First-principles data

We ran r2SCAN+rVV10 on C9H11N3O2 (Cc) and found that its bulk modulus is 12 GPa. Measurements on TbN (Fm-3m) find a bulk modulus of 176 GPa (high-pressure X-ray powder diffraction to 43 GPa). We ran MS2 on TbN (Fm-3m) and found that its bulk modulus is 174 GPa. When GaTi3N2 (P63/mmc) is calculated with DFT (r2SCAN), the bulk modulus is 195 GPa. We ran MACE-MPA-0 (machine-learned potential) on SrMgCoGa2 (P4/mmm) and found that its bulk modulus is 55 GPa. We ran DFT (r2SCAN) on Al₁₀Co₂Y (Cmcm) and found that its bulk modulus is 117 GPa. When As₄Ca₃In₂ (Pnnm) is calculated with r2SCAN+rVV10, the bulk modulus is 51 GPa. In the lab, Ti3GeC2 (P63/mmc) shows a bulk modulus of 197 GPa (powder, diamond-anvil X-ray diffraction). When Ti3GeC2 (P63/mmc) (no spin) is calculated with DFT (r2SCAN), the bulk modulus is 188 GPa. We ran r2SCAN+rVV10 on BiGaIn₂S₆ (P2₁/m) and found that its bulk modulus is 42 GPa. When AlHfPd₅ (P4/mmm) is calculated with SevenNet-0 (machine-learned potential), the bulk modulus is 161 GPa. We ran DFT (r2SCAN) on Al₂Mo₅Ti (P4̄m2) and found that its bulk modulus is 215 GPa. We ran DFT (r2SCAN) on CuP3O9 (Cc) and found that its bulk modulus is 70 GPa. When Be₃Co₂CuNi (I4mm) is calculated with DFT (r2SCAN), the bulk modulus is 175 GPa. We ran DFT (PBEsol) on AgAuCs₂K₂Sb₂ (P1̄) and found that its bulk modulus is 18 GPa. We ran DFT (r2SCAN) on Sc3MgO (Pm) and found that its bulk modulus is 63 GPa. We ran r2SCAN+rVV10 on InSbTe2 (R3m) and found that its bulk modulus is 25 GPa. When FrLuTe2 (P63/mmc) is calculated with PET-MAD-S 1.6 (machine-learned potential), the bulk modulus is 27 GPa. When PdTe₂Tl₂ (Pbam) is calculated with r2SCAN+rVV10, the bulk modulus is 34 GPa. We ran r2SCAN+rVV10 on As₂GeS₆Tl₂ (P3̄) and found that its bulk modulus is 40 GPa. We ran r2SCAN+U on KNi₃O₁₁P₃ (P2₁/c) and found that its bulk modulus is 86 GPa. When Ag₂Al₂Cu₃ (P3m1) is calculated with hybrid DFT (HSE06), the bulk modulus is 104 GPa. Experiment gives PbSe (Fm-3m) a bulk modulus of 48.5 GPa. When rock-salt PbSe is calculated with r2SCAN+rVV10, the bulk modulus is 55 GPa. When HoK₃O₇Si₂ (P6₃/mcm) is calculated with DFT (r2SCAN), the bulk modulus is 98 GPa. We ran DFT (PBEsol) on Pd2PtCu (P4/mmm) and found that its bulk modulus is 214 GPa. When Ba2Zr2O5 (P4/mmm) is calculated with DFT (r2SCAN), the bulk modulus is 117 GPa.